How well do first-principles methods describe LaVO3 (P21/c)?

Volume
- calculated, r2SCAN+U: 12.14 Å³/atom
- lab: 12.05 Å³/atom (diffraction)